Simulation summary

Crystal & Space group & System & Theory & Remark & Result & expt. \\
\hline
tetragonal La$_{3}$Ni$_{2}$N$_{6}$ (lanthanum nickel nitride) & I4/mmm, No. 139 & under 1.5 GPa & r2SCAN meta-GGA & - & volume 13 A^3/atom & - \\
tetragonal CaMnSb$_{2}$ (calcium manganese antimonide) & P4/nmm, No. 129 & (100) slab, film thickness 6.4 Å & r2SCAN meta-GGA & not the ground state; doubtful: it includes the strain energy of another functional's geometry & specific surface energy 0.9 J m-2 & - \\
hexagonal Ti$_{3}$N (titanium nitride) & P6$_{3}$22, No. 182 & - & r2SCAN meta-GGA & - & electron-phonon interaction constant λ$_{el}$-ph 0.24; proportion of the total e-ph coupling strength λ carried by the three lowest-lying branches 37 %; superconducting transition temperature 0.00 K; superconducting Tc from anisotropic theory 0.00 K; phonon-enhanced Sommerfeld coefficient 3.7 mJ/(K² mol of formula units); total density of states at E$_{F}$ (spin up + spin down) 0.32 per eV per atom & - \\
tetragonal Zr-Tc-Tl compound Zr$_{2}$TcTl & P4/mmm, No. 123 & - & r2SCAN meta-GGA & - & real dielectric function ε$_{1}$(633 nm) 5.2; absorptive part ε$_{2}$ of the complex permittivity for 633 nm light 33 & - \\
Mo & Im-3m & - & r2SCAN meta-GGA & - & DOS near E$_{F}$ (about ±0.2 eV) 0.568 states/eV per atom; average electron speed at the Fermi level 8.395 10⁵ m/s; isotropically averaged Drude plasma energy 8.683 eV; direction-averaged ρλ 6.236 10⁻¹⁶ Ω m² & plasma energy = 7.2 eV (295 K, Drude fit); Mo (Im-3m): product of resistivity and mean free path = 6.2 10⁻¹⁶ Ω m² (film, 295 K, by Fuchs' model, Fuchs-Sondheimer fit of resistivity against thickness) \\
trigonal InCdTiCl$_{6}$ (indium cadmium titanium chloride) & P312, No. 149 & - & SevenNet-l3i5 (machine-learned potential) & - & shear modulus (VRH average) 5.46 GPa; Young's modulus E in the Hill approximation 14.77 GPa; second-order elastic constant C$_{11}$ 32.11 GPa; second-order elastic constant C$_{12}$ 19.11 GPa; second-order elastic constant C$_{13}$ 10.75 GPa; second-order elastic constant C$_{33}$ 16.95 GPa & - \\
Ca2Pd4Si3 & Cmce & - & r2SCAN meta-GGA & - & ΔH$_{f}$ -0.8 eV per atom & - \\
orthorhombic ordered Mg$_{0.25}$Cd$_{0.75}$Se$_{0.5}$Te$_{0.5}$ & Cmm2, No. 35 & - & r2SCAN meta-GGA & - & volume 31 A^3/atom & - \\
tetragonal Ti$_{2}$NbFe$_{2}$NiAs$_{3}$ & I-4m2, No. 119 & - & HSE06 hybrid DFT & - & calculated band gap 1.3 eV & - \\
SiO$_{2}$(110) [I-42d]/tetragonal SrZnF$_{4}$(101) & - & - & r²SCAN+rVV10 with HSE06 band edges & - & VBO (SiO$_{2}$ − SrZnF$_{4}$) 0.15 eV; CBO (SiO$_{2}$ − SrZnF$_{4}$) 0.32 eV & - \\
cubic HfNb$_{2}$O$_{7}$ (hafnium niobium oxide) & Pa-3, No. 205 & - & HSE06 hybrid DFT & - & volume 20 A^3/atom & - \\
monoclinic Ni-Pt-Cu compound NiPt$_{8}$Cu$_{2}$ & C2/m, No. 12 & - & r2SCAN meta-GGA & - & N(E$_{F}$) including spin-orbit coupling 0.96 per eV per atom; cohesion energy calculated with SO coupling 4.96 eV per atom & - \\